First-principles data

Task: estimate the r2SCAN result for a (103)-oriented Ta$_{3}$W surface [P4/nmm, #129].
Answer: surface energy per unit area 2.90 J/m^2

Q: What does r2SCAN give for the (001) surface of Sc2CoAl8 [P4/mmm] (ending in ScAl over 2 Al and Co)?
A: The work function Φ is 3.97 eV.

Task: estimate the r2SCAN result for Mg$_{2}$Y$_{3}$ [P4/mmm, #123] (pressure: 6 GPa).
Answer: average volume per atom 25.7 Å³ per atom

Task: estimate the r2SCAN result for Ca$_{2}$PtGe$_{3}$ [Fmmm, #69].
Answer: ε$_{2}$^inter(0.5 eV) 35, ε$_{2}$^inter(0.75 eV) 29, ε$_{2}$^inter(1 eV) 19, ε$_{2}$^inter(1.25 eV) 11, ε$_{2}$^inter(1.5 eV) 8.9 and ε$_{2}$^inter(2 eV) 13

Task: estimate the PBEsol result for Cd$_{3}$Hg$_{2}$ZnTe$_{6}$ [P3m1, #156] (remark: doubtful: the gap is so narrow that the bands may be crossed or inverted).
Answer: computed smallest valence-to-conduction band gap at the same k-point 0.054 eV

Q: What does r2SCAN give for ReFePt$_{2}$ [I4/mmm, #139]?
A: The magnitude of the spin-spiral wave vector q is 284 ° per nm, the real-space periodicity of the spiral magnetic order is 13 angstrom and the spin-spiral turn angle between the closest neighbors that turn, measured from collinear alignment is 72 degrees.

Q: What does r2SCAN+rVV10 give for Ba$_{2}$NiAs$_{3}$ [Fmmm, #69]?
A: The computed E$_{g}$ is 0.00 eV.

Q: What does r2SCAN give for CaYMg$_{14}$ [P4/mmm, #123]?
A: The volume-specific absorption cross-section σ$_{abs}$/V of a small sphere in H₂O (400–700 nm) is 13 μm²/μm³ and the volume-specific absorption cross-section σ$_{abs}$/V of a small sphere in H₂O (700–1350 nm) is 2.2 μm²/μm³.

Q: What does r2SCAN+D3(BJ) give for Mg3Y2LuN3O3 [C2/m]?
A: The effective mass of electrons is 0.28 m0.

Q: What does r2SCAN+SOC give for a (100)-oriented Ag$_{3}$Br$_{2}$Cl$_{2}$ surface [P$\bar{1}$, #2] (7.8 Å thin film) (remark: doubtful: it includes the strain energy of another functional's geometry)?
A: The surface energy per unit area is 0.24 J/m^2.

Task: estimate the r2SCAN+rVV10 and HSE06 result for 1T-Gd$_{2}$CCl$_{2}$.
Answer: frequency of the most intense IR-active phonon 261 cm^-1, I$_{IR}$ of the strongest band 4193 km/mol, sum of infrared (IR) band intensities 6903 km/mol and maximum polar-mode LO frequency ω$_{LO}$ 540 cm^-1

Task: estimate the r2SCAN + spin-orbit coupling result for Cs$_{2}$CdSnO$_{4}$ [I$\bar{4}$, #82].
Answer: band gap E$_{g}$ including spin-orbit coupling (r2SCAN) 2.46 eV

Task: estimate the r2SCAN result for PdPtZnAl [F$\bar{4}$3m, #216].
Answer: mean Pd Bader volume 17.9 Å³, mean Pt Bader volume 22.5 Å³, mean Zn Bader volume 10.4 Å³ and mean Al Bader volume 5.7 Å³

Task: estimate the r2SCAN result for Ca$_{3}$AuGa$_{3}$Sn$_{2}$ [P$\bar{6}$2m, #189].
Answer: formation energy per atom -0.60 eV atom⁻¹

Task: estimate the r2SCAN result for ZrTi$_{2}$Pt$_{4}$Sb$_{4}$ [I$\bar{4}$2m, #121].
Answer: number of electrons in occupied 5s states per Sb atom 1.6, VBM-referenced center of mass of the occupied Sb 5s partial DOS -9.63 eV, number of electrons in occupied 5p states per Sb atom 3.6 and VBM-referenced center of mass of the occupied Sb 5p partial DOS -3.17 eV

Task: estimate the r2SCAN with HSE06's shift result for amorphous silicon magnesium oxynitride (Si$_{0.6}$Mg$_{0.4}$O$_{0.734}$N$_{0.577}$) (remark: a learned potential made the glass).
Answer: computed band gap energy by the Tauc method 5.054 eV and optical constant n at 633 nm 1.779

Measurements on Nb3Sb (Pm-3n) find a resistivity of 72 μΩ cm (single crystal, 300 K, four-probe ac).
Task: estimate the PBEsol + spin-orbit coupling result for Cr3Si-type Nb$_{3}$Sb.
Answer: electrical resistivity at 300 K 65.0 μΩ-cm

Task: estimate the HSE06 + spin-orbit coupling result for electrons in GaAl3Sb4 [P-43m].
Answer: thermoelectric power (TEP) at 600 K with doping of 1e+18 per cubic centimetre -342 uV/K, thermoelectric power (TEP) at 600 K with doping of 1e+19 per cubic centimetre -168 uV/K and thermoelectric power (TEP) at 600 K with doping of 1e+20 per cubic centimetre -84 uV/K

Q: What does PET-OMat-S (machine-learned potential) give for BaCaGeS4 [#11]?
A: The formation energy per atom is -1.41 eV atom⁻¹.

Q: What does r2SCAN give for Ni2ZrSi [P63/mmc]?
A: The formation energy per atom is -0.76 eV atom⁻¹.

Q: What does MACE-MPA-0 (machine-learned potential) give for a (010)-oriented BaCaSn surface [Pnma, #62] (7.9 Å thin film)?
A: The surface energy per unit area is 0.55 J/m^2.

Task: estimate the r2SCAN result for Mg$_{2}$AgIn [P4/mmm, #123].
Answer: number of electrons in occupied 4d states per Ag atom 9.9, centroid of the occupied Ag 4d PDOS (E$_{F}$ = 0) -5.37 eV, number of electrons in occupied 5s states per In atom 1.6, centroid of the occupied In 5s PDOS (E$_{F}$ = 0) -5.75 eV, number of electrons in occupied 5p states per In atom 3.3 and centroid of the occupied In 5p PDOS (E$_{F}$ = 0) -2.82 eV

Q: What does r2SCAN+U give for Zn$_{2}$NiWO$_{6}$ [P2$_{1}$/c, #14]?
A: The ratio of bulk modulus to shear modulus is 2.28, the P-wave velocity V$_{P}$ is 6.16 km s⁻¹, the transverse speed of sound is 3.24 km s⁻¹, the average elastic wave velocity v$_{m}$ is 3.62 km s⁻¹, the characteristic Debye temperature Θ is 497 K and the theoretical minimum κ$_{L}$ is 1.5 W m-1 K-1.

Task: estimate the r2SCAN+rVV10 result for Fr(NH$_{3}$)$_{2}$NH$_{2}$ [C222$_{1}$, #20].
Answer: effective mass of electrons 0.41 m0

Task: estimate the HSE06 + spin-orbit coupling result for positive charge carriers (holes) in RhPS$_{4}$ [P$\bar{1}$, #2].
Answer: thermoelectric power (TEP) at 300 K with doping of 1e+18 per cubic centimetre 647 uV/K, thermoelectric power (TEP) at 300 K with doping of 1e+19 per cubic centimetre 450 uV/K, thermoelectric power (TEP) at 300 K with doping of 1e+20 per cubic centimetre 258 uV/K and thermoelectric power (TEP) at 300 K with doping of 1e+21 per cubic centimetre 100 uV/K

When In2Si2O7 (C2/m) is measured, the volume is 11.89 Å³/atom (300 K, diffraction).
Q: What does HSE06 give for In$_{2}$Si$_{2}$O$_{7}$ [C2/m, #12]?
A: The average volume per atom is 12.0 Å³ per atom.

Task: estimate the r2SCAN+rVV10 and r2SCAN result for KDyS$_{2}$ [R$\bar{3}$m, #166].
Answer: Froehlich coupling parameter of the electron polaron 1.93, electron polaron binding energy 71 meV, electron polaron mass 0.81 m0, Fröhlich coupling constant α for holes 2.24, polaronic binding energy of a hole 83 meV and hole polaron effective mass 1.3 m0

Task: estimate the r2SCAN result for Sc$_{2}$NbGaC$_{2}$ [P6$_{3}$/mmc, #194].
Answer: formation energy per atom -0.74 eV atom⁻¹

Q: What does r2SCAN give for Zr$_{5}$Si$_{2}$Bi [I4/mcm, #140]?
A: The density of states at the Fermi level is 0.77 per eV per atom.

Q: What does r2SCAN give for chalcopyrite CuGaS2 [I-42d] (at 600 K)?
A: The lattice component of thermal conductivity (κ$_{l}$) is 4.8 W m-1 K-1, the isotopically pure κ$_{ph}$ is 4.8 W m-1 K-1, the κ$_{lat}$ (grain size 100 nm) is 2.6 W m-1 K-1, the phonon thermal diffusivity D$_{ph}$ is 2.2 mm²/s, the constant-volume volumetric heat capacity ρc_v is 2.17 MJ/(m³ K) and the heat-capacity-weighted mean anharmonic linewidth relative to frequency (%) is 6.3.

Q: What does r2SCAN give for ordered UGe$_{1.5}$Si$_{1.5}$ [Pmmm, #47]?
A: The compression modulus is 99 GPa.

Task: estimate the r2SCAN result for ZrPt2Cu [Pmmn].
Answer: elastic stiffness constant C$_{44}$ 59.4 GPa, elastic stiffness constant C$_{55}$ 62.5 GPa and elastic stiffness constant C$_{66}$ 57.4 GPa